First-principles data

## In3Al4P4As3 [R3m, No. 160], at 3 GPa
hybrid DFT (HSE06) results
cell length a: 4.008 angstrom
length of lattice vector c: 68.96 angstrom
density: 4.159 g cm⁻³
mean nearest-neighbour (NN) spacing: 2.419 angstrom
minimum first-shell distance around P: 2.333 angstrom
d_max from P to its first coordination shell: 2.531 angstrom

## AgCNS [C2/c]
DFT (PBEsol) results
cell length a: 9.179 angstrom
b-axis length: 7.818 angstrom
length of lattice vector c: 7.799 angstrom
density: 3.972 g cm⁻³
mean nearest-neighbour (NN) spacing: 1.524 angstrom
β (conventional cell): 97.36 °
measured: a = 8.792, b = 7.998, c = 8.207 Å (293 K, X-ray diffraction, on the paper's own axes), density 3.746 g/cm³

## barium zincate [P4/nmm, No. 129]
DFT (r2SCAN) results
cell length a: 3.955 angstrom
length of lattice vector c: 7.743 angstrom
density: 6.435 g cm⁻³
mean nearest-neighbour (NN) spacing: 2.171 angstrom

## Zr3TiCo4Ge4 [Pm, No. 6]
DFT (r2SCAN) results
cell length a: 6.471 angstrom
b-axis length: 3.891 angstrom
length of lattice vector c: 7.112 angstrom
density: 7.862 g cm⁻³
mean nearest-neighbour (NN) spacing: 2.478 angstrom
β (conventional cell): 90.11 °

## Cu2CrS4, Au replacing Cu (AuCu) in a sheet, on 1 of 8 sublattice sites
DFT (r2SCAN) results
cell length a: 5.286 angstrom
thickness between the outermost atoms: 2.721 angstrom
average distance from the impurity site to the 4 nearest atoms: 2.431 angstrom
relative change in area per atom: 1.665 %

## TaNb2WS8 [P-6m2, No. 187]
r²SCAN+D3(BJ) results
cell length a: 3.288 angstrom
length of lattice vector c: 24.55 angstrom

## hexagonal tungsten(VI) oxide [P6/mmm, No. 191], Cu replacing W (CuW), Cu doping level: 16.7%
DFT (r2SCAN) results
cell length a: 7.344 angstrom
length of lattice vector c: 3.799 angstrom
average distance from the impurity site to the 6 nearest atoms: 1.911 angstrom
relative change in mean atomic volume: -1.160 %

## Mg3Cd3Se4Te2 [P3m1, No. 156]
DFT (r2SCAN) results
cell length a: 4.384 angstrom
length of lattice vector c: 21.46 angstrom